At the r2SCAN meta-GGA level, EuFe$_4$Al$_8$ [I4/mmm, tetragonal] shows an E$_{hull}$ of 0.0 meV per atom, a cohesive energy of 4.13 eV per atom, a DOS(E$_F$) of 0.57 per eV per atom, a bare Sommerfeld coefficient of 17.6 mJ/(mol K²) and a crystal density of 5.06 g cm⁻³. At the r2SCAN meta-GGA level, Ba16Pt3Ag5 [Cm] shows an E$_{hull}$ of 41 meV per atom, a cohesive energy of 3.03 eV per atom, a DOS(E$_F$) of 0.67 per eV per atom, a bare Sommerfeld coefficient of 37.7 mJ/(mol K²), a crystal density of 4.64 g cm⁻³ and a formation energy with SOC of -0.342 eV per atom. At the r2SCAN meta-GGA level, NiPt [P2/m, monoclinic] shows an E$_{hull}$ of 30 meV per atom, a cohesive energy of 5.27 eV per atom, a DOS(E$_F$) of 0.58 per eV per atom, a bare Sommerfeld coefficient of 2.72 mJ/(mol K²), a crystal density of 15.8 g cm⁻³ and a formation energy with SOC of -0.092 eV per atom. In experiments on NiPt (P4/mmm), the formation enthalpy is -19 kJ/mol (298 K, calorimetry). In experiments on Pt0.5Ni0.5 (alloy, disordered fcc, Fm-3m), the Sommerfeld coefficient is 12.81 mJ/(mol K²) (polycrystal, disordered, low-temperature specific heat). At the r2SCAN meta-GGA level, ScZr2Mn [I4/mmm] shows an E$_{hull}$ of 103 meV per atom, a cohesive energy of 4.63 eV per atom, a DOS(E$_F$) of 1.05 per eV per atom, a bare Sommerfeld coefficient of 9.92 mJ/(mol K²) and a crystal density of 5.49 g cm⁻³.